Task: estimate the WC result for Fe2MgMnN (P4/mmm, #123) ((001)-plane biaxial strain: +1%).
Answer: magnetic moment 0.82 μB/atom

Q: What does DFT-r2SCAN give for CaGe2MnPd (I-4m2, #119)?
A: The magnetic moment is 0.00 μB/atom.

Task: estimate the DFT-PBEsol result for a (0001) surface slab of Au2Pt3 (film thickness ~12 Å, {111}-oriented with respect to the parent cubic axes, Ni in place of the outermost Pt) (remark: doubtful).
Answer: magnetic moment 0.25 μB/atom

Task: estimate the r²SCAN+U result for Cr4La3O12Sm (Pm, #6) (remark: 4f moments left out).
Answer: magnetic moment 0.00 μB/atom

Task: estimate the DFT-r2SCAN result for FeGe2Nb (P4/nmm, #129).
Answer: magnetic moment 0.00 μB/atom

Task: estimate the DFT-r2SCAN result for Heusler AlCo2Nb (uniaxial ε_[001] = -1.5%, ε⊥ = 0).
Answer: magnetic moment 0.50 μB/atom
Experimentally, unstrained AlCo2Nb (Fm-3m) has a saturation moment per atom of 0.3375 μB.

Q: What does DFT-r2SCAN give for KNiS3Sn (P21/m, #11)?
A: The magnetic moment is 0.00 μB/atom.

Task: estimate the AM05 result for Ta2RuCo3Ni2 (Cmmm).
Answer: magnetic moment 0.26 μB/atom

Q: What does DFT-r2SCAN give for Co5Ni4Cu2Ag (Cm)?
A: The magnetic moment is 1.01 μB/atom.

Task: estimate the DFT-PBEsol result for CuFr2I6Mo (Fm-3m, #225) (at 1.5 gigapascals) (remark: not the ground state).
Answer: magnetic moment 0.30 μB/atom

Task: estimate the DFT-r2SCAN result for Sr5CoP4 (P21).
Answer: magnetic moment 0.00 μB/atom

Task: estimate the r²SCAN+rVV10 result for BaMn2P2 (I4/mmm, #139) (remark: in its own antiferromagnetic order).
Answer: magnetic moment 0.00 μB/atom

Task: estimate the r²SCAN+U result for melanothallite (Cl2Cu2O).
Answer: magnetic moment 0.00 μB/atom

Q: What does HSE06+D3 give for B2Li2Se5 (C2/c, #15)?
A: The magnetic moment is 0.00 μB/atom.

Task: estimate the optB88-vdW result for Co2Cu3Mo3 (R32, #155) (with the lattice vectors of Mo3Ir2Cu3).
Answer: magnetic moment 0.13 μB/atom

Q: What does r²SCAN+rVV10 give for Br8CsH2Re (C2/m, #12)?
A: The magnetic moment is 0.17 μB/atom.